First-principles data

Formula & Space group & System & Functional & Remark & Result & experimental value \\
\hline
Ba$_2$MgO$_8$Sb$_2$ & C2/m, No. 12 & - & HSE06 & - & computed E$_{gap}$ 3.73 eV & - \\
double perovskite strontium yttrium tantalate & - & absolute temperature 300 K & r²SCAN & - & a-axis lattice thermal conductivity 3.0 W m⁻¹ K⁻¹; b-axis lattice thermal conductivity 3.0 W m⁻¹ K⁻¹; κ$_{ph}$ ∥ c 3.2 W m⁻¹ K⁻¹ & - \\
CrHfSe$_4$ & P2/m, No. 10 & - & r2SCAN+rVV10 & - & K$_0$ 41 GPa & - \\
C12H12CuN10O2 & P21/c & - & HSE06 & - & magnitude of the largest Cu magnetic moment within atomic spheres 0.74 Bohr magnetons & - \\
GeS$_2$ (germanium disulfide) & Ibam, No. 72 & absolute temperature 300 K & r2SCAN+rVV10 & - & phonon frequency at 50% of cumulative κ$_{lat}$ (grain size 100 nm) 102 cm-1; phonon frequency at 90% of cumulative κ$_{lat}$ (grain size 100 nm) 236 cm-1 & - \\
AgCu$_2$Se$_3$ & Cc, No. 9 & - & r²SCAN & - & ω$_p$ 3.64 eV; root-mean-square Fermi velocity 3.65 ×10⁵ m/s; ρ$_{0λ}$ product 14.8 ×10⁻¹⁶ Ω m²; ω$_p$,min 3.48 eV; largest principal plasma frequency 3.90 eV; product of resistivity and electron mean free path along the most favourable axis 13.3 ×10⁻¹⁶ Ω m² & - \\
Rh6In2C & Fm-3m & - & r²SCAN & - & V$_{zz}$(Rh) -0.87 ×10²¹ V/m²; η of the EFG at Rh 0.00; V$_{zz}$(In) 0.00 ×10²¹ V/m²; V$_{zz}$(C) 0.00 ×10²¹ V/m² & - \\
IrMnSiTi & F-43m, No. 216 & - & r²SCAN & - & mass-specific isochoric heat capacity at 298 K 0.271 J/g·K & - \\
C$_6$H$_4$CdN$_4$S$_2$ & P2$_1$/m, No. 11 & - & r2SCAN+rVV10 & - & stacking period per layer in the parent crystal 6.67 Å; shortest interatomic distance between layers 2.68 Å & - \\
AuIrS$_3$Sn & Cmcm, No. 63 & - & HSE06 & - & computed band gap with SOC 0.00 eV & - \\
indium-gallium-zinc-oxygen glass (14.3 at.% In, 14.3 at.% Ga, 14.3 at.% Zn and 57.1 at.% O) & - & osmium-for-indium substitution (OsIn), mean of the individual site values & r²SCAN & the same calculation in HSE06 failed its lab check; a learned potential made the glass & (+3/+2) level relative to the valence band maximum 0.31 eV; (+2/+1) level relative to the valence band maximum 1.36 eV; (+1/0) level relative to the valence band maximum 2.22 eV; (+1/−1) level relative to the valence band maximum 2.47 eV & - \\
LiNOSi & R3m, No. 160 & - & HSE06 & - & computed minimum vertical band gap 6.306 eV & - \\
WNi4 & I4/m & +2.4% uniaxial strain along [110] & r²SCAN & - & cell volume per atom 11.4 Å³/atom & unstrained WNi4 (I4/m): volume 11.67 Å³/atom (diffraction) \\
film of F-43m ZnSe (110) on P4$_2$/mnm SnO$_2$ (110), lattice match 2 & - & - & r2SCAN+rVV10 & - & W$_{sep}$ 0.704 J/m^2; minimum atom–atom distance between film and substrate 1.84 Å; dipole potential step across the interface -1.11 eV & - \\
AuGaH$_6$Rb$_2$ & Cm, No. 8 & - & r²SCAN & - & electron density-of-states effective mass 4.6 m_e; effective DOS N$_c$ (T = 300 K) 2.5e+20 cm⁻³; gap to the next-higher conduction band 0.27 eV; effective mass of a hole (m*$_h$) 1.8 m_e; hole DOS mass m$_{dh}$ 4.9 m_e; N$_v$ at 300 K 2.7e+20 cm⁻³ & - \\
film of Im-3m Ta (110) on Pnma SrHfO$_3$ (010), lattice match 3 & - & - & r2SCAN+rVV10 & - & minimum atom–atom distance between film and substrate 2.03 Å; dipole potential step across the interface 2.27 eV & - \\
Ag$_2$InY & Fm-3m, No. 225 & - & r²SCAN & - & cell volume per atom 21.0 Å³/atom & volume 20.66 Å³/atom (diffraction) \\
CrB-type yttrium monosilicide & Cmcm, No. 63 & absolute temperature 600 K & r²SCAN & - & wavenumber below which vibrational modes carry 50% of the heat current 88 cm-1; wavenumber below which vibrational modes carry 90% of the heat current 133 cm-1 & - \\
AsGeMo & C2/m, No. 12 & spin-orbit: if heavy & r2SCAN with the coupling to phonons & - & r2SCAN electronic specific heat coefficient γ, including any spin-orbit correction 1.83 mJ/(mol K²) & - \\
MgGeO$_3$ (magnesium metagermanate) & P4mm, No. 99 & - & SevenNet-l3i5+D3(BJ) (machine-learned potential) & - & E$_f$ -1.95 eV/atom & MgGeO3 (phase not stated): formation enthalpy -1208.3 kJ/mol (298 K) \\
film of Pm-3n Mo$_3$Si (110) on F-43m InP (110) & - & - & r2SCAN+rVV10 & this method failed a lab check: work of separation & W$_{sep}$ 3.22 J/m^2 & - \\
Ca$_3$Pd$_4$Si$_2$ & C2/m, No. 12 & - & r²SCAN & - & real part of the dielectric constant at a wavelength of 633 nm -6.8; imaginary dielectric function ε$_2$(633 nm) 9.2 & - \\
NpO$_6$Pb$_2$Sr & R3, No. 146 & - & r²SCAN & - & energy above hull (E$_{hull}$) 81 meV per atom; cohesive energy 5.27 eV/atom; volumetric mass density 8.31 g cm⁻³; heat of formation with spin-orbit effects included -2.349 eV/atom & - \\
CoNaO$_3$Rb & C2/c, No. 15 & - & r2SCAN+U & - & electron density-of-states effective mass 4.5 m_e; effective DOS N$_c$ (T = 300 K) 2.4e+20 cm⁻³; energy difference from the first conduction band to the next with the same spin 0.87 eV; effective mass of a hole (m*$_h$) 9.3 m_e; hole DOS mass m$_{dh}$ 13 m_e; N$_v$ at 300 K 1.1e+21 cm⁻³ & - \\
Ag$_2$ScZn$_2$ & Cm, No. 8 & - & r²SCAN & - & CIELAB lightness L* 79; a* 1; yellowness (b*) 12; chroma (C*$_{ab}$) 12 & - \\
HfO$_2$ (hafnium oxide) & Pca2$_1$, No. 29 & tantalum-for-hafnium substitution (TaHf) & r2SCAN with HSE06 band edges & further charges may be stable & E$_{ZPL}$ (hole capture, initial charge 0) 4.60 eV; lattice relaxation energy for hole capture by the 0 charge state 0.91 eV; average phonon energy for hole capture in charge state 0 76 meV; lower-bound estimate of the Huang–Rhys parameter S for hole trapping in charge state 0 12.0; classical activation energy for non-radiative capture of a hole by the defect with charge 0 3.76 eV; photoluminescence peak energy for radiative recombination of a valence-band hole with the defect in charge state 0 3.69 eV & - \\
Hf$_3$S$_4$Se$_6$Ti$_2$ & Cm, No. 8 & freestanding sheet, 1 monolayer & rVV10 & - & cleavage energy E$_{cl}$ 0.39 J/m^2 & - \\
GeMgPt$_4$Zn$_2$ & P4/mmm, No. 123 & - & r²SCAN & - & Fermi-level density of states g(E$_F$) in the presence of SOC 0.24 per eV per atom & - \\
GaMn$_7$ & I4/mmm, No. 139 & - & AM05+SOC & - & N(E) within ~0.2 eV of E$_F$ 1.392 states/eV per atom; highest spin moment of any atom 2.338 Bohr magnetons; maximum magnitude of the site-projected orbital moment 0.006 Bohr magnetons & - \\
LaNiSb(10-12) & P6$_3$/mmc, No. 194 & NiSb-terminated, with 2 La beneath & r²SCAN & - & surface energy per unit area 0.88 J/m^2 & - \\
BaAgAs & P-6m2 & - & HSE06 & - & computed lowest direct bandgap 1.03 eV; computed band gap with SOC 0.28 eV; computed minimum direct band gap with spin-orbit coupling 0.99 eV & - \\
Al$_7$Zr & Fm-3m, No. 225 & - & r²SCAN & - & zirconium 4d density of states at the Fermi energy per eV per zirconium atom 1.06; aluminum 3p density of states at the Fermi energy per eV per aluminum atom 0.31 & - \\